crystal	symmetry	case	functional	remark	result	measured
Na2Pb2Ge2O7	P-3	-	r²SCAN	-	enthalpy of formation -1.7 eV per atom	-
ZnIn2SnP4	I-42m	neutral Zn vacancy defect, in the zinc-rich limit	r²SCAN	-	defect formation energy 3.4 eV	-
TlIn3P4(210) surface	P-43m	-	r2SCAN+rVV10	-	surface energy σ 0.9 J/m2	-
Ba2CaTe3(10-12) surface	P-3m1	top layer Ba2CaTe3, then Ba2CaTe3	r2SCAN+rVV10	-	out-of-plane displacement of outer barium atoms (positive away from the slab centre) 0.00 Å; out-of-plane displacement of outer calcium atoms (positive away from the slab centre) -0.26 Å	-
Mg10Ag3Au3	P-62m	-	r²SCAN	-	main component Vzz of the EFG tensor at Ag -2.24 ×10²¹ V/m²	-
NaGaCl4	P212121	-	r2SCAN+rVV10	-	energy spacing of the two uppermost valence bands 0.00 eV	-
NiAs-type MnSb	P63/mmc	-	PBEsol	-	bulk resistivity at room temperature 22 uOhm cm	MnSb (P63/mmc): resistivity 100 μΩ cm (film, 75 nm, 295 K, Hall bar)
Pd5B	Cm	-	r²SCAN	-	shortest Pd–B bond length 2.13 Å; closest Pd–Pd contact distance 2.74 Å	-
Mg4ZnS2Se3	Imm2	+0.75% biaxial strain in the (001) plane	r²SCAN	-	cell volume per atom 24 Å³/atom	-
Ca5Zn2Sb	I4/mcm	-	r²SCAN	-	stiffness matrix element C11 54.3 GPa; stiffness matrix element C12 19.9 GPa; stiffness matrix element C13 29.3 GPa; stiffness matrix element C33 35.8 GPa; stiffness matrix element C44 27.0 GPa; stiffness matrix element C66 15.7 GPa	-
TiCoGe	P-62m	-2.4% strain applied along the [11-20] axis	r²SCAN	without LO-TO splitting	highest optical phonon frequency at Γ 326 cm⁻¹	-
SrInSiH	P3m1	-	PBEsol	-	directionally averaged hole effective mass (harmonic mean) 1.198 m₀; GH 35.64 GPa; Hill-averaged Young's modulus 85.84 GPa; c11 129.2 GPa; c12 39.88 GPa	-
La2Fe5B4	C2/m	-	r²SCAN	-	enthalpy of formation -0.2 eV per atom	-
TlLa2NiO6	P21/c	-	r2SCAN+U	-	main component Vzz of the EFG tensor at Tl -21.5 ×10²¹ V/m²; Tl quadrupolar asymmetry parameter ηQ 0.23; main component Vzz of the EFG tensor at La -12.7 ×10²¹ V/m²; La quadrupolar asymmetry parameter ηQ 0.56; absolute value of the nuclear quadrupole coupling constant of lanthanum 63.4 MHz; La NQR frequency ν_NQR (highest line) 13.1 MHz	-
rock-salt ScBi	Fm-3m	electrons	r2SCAN with spin–orbit coupling	The undoped crystal's own electrons and holes change the coefficient by 10 μV/K or more up to 10²¹ per cm³ at 300 K, up to 10²¹ at 600 K and up to 10²¹ at 900 K, and the second set's often at heavier doping and lower temperature too. Those values hang on the overlap, and on giving electrons and holes the same relaxation time. r2SCAN can close a real gap. HSE06 gives these bands no gap	maximum PF/τ at room temperature 0.83 ×10¹⁰ W/(m K² s); maximum PF/τ at 600 K 3.2 ×10¹⁰ W/(m K² s); maximum PF/τ at 900 K 6.6 ×10¹⁰ W/(m K² s)	-
TiTaC2	P4/mmm	-	r²SCAN	-	average linear TEC at T = 1000 K 7.4 10⁻⁶/K; average linear TEC at T = 1300 K 7.6 10⁻⁶/K	-